Crystal; Space group; System; Functional; Remark; Magnetization M [μB/atom]; observed
Gd4Te7; P-42m; -; DFT (r2SCAN); the magnetic order is undecided; 0.00; -
Nb3MoTe8; Pm; -; r2SCAN+rVV10; -; 0.00; -
Sr3Au4Si4; Immm; -; DFT (r2SCAN); -; 0.00; -
ZrNb4; I4/m; -; DFT (r2SCAN); -; 0.00; -
TaSi; P-6m2; -; DFT (r2SCAN); -; 0.00; -
Y4TiF16; P21; -; r2SCAN+rVV10; -; 0.00; -
nine-layer rhombohedral BaRuO3; -; -; DFT (r2SCAN); the magnetic order is undecided; 0.13; BaRuO3 (3C cubic perovskite, Pm-3m): saturation moment per atom 0.16 μB
V2WAl; P4/mmm; -; DFT (r2SCAN); -; 0.00; -
KBaP; P-62m; -; DFT (r2SCAN); -; 0.00; -
TaRuCoGa; F-43m; +1% equibiaxial strain in (111); DFT (PBEsol); -; 0.24; -
Mo3InO9; P6mm; -; hybrid DFT (HSE06); -; 0.08; -
Y4RhSn; C2/c; -; DFT (r2SCAN); -; 0.04; -
SrFeRhAs2; I-4m2; (100) surface, 7.9 Å film; DFT (PBEsol); doubtful; 0.13; -
Pd3Fe7; C2/m; -; hybrid DFT (HSE06); -; 2.27; -
MnGaO3F; Imma; -; r2SCAN+U+rVV10; -; 0.00; -
USCl3; Imma; -; r2SCAN+rVV10; -; 0.00; -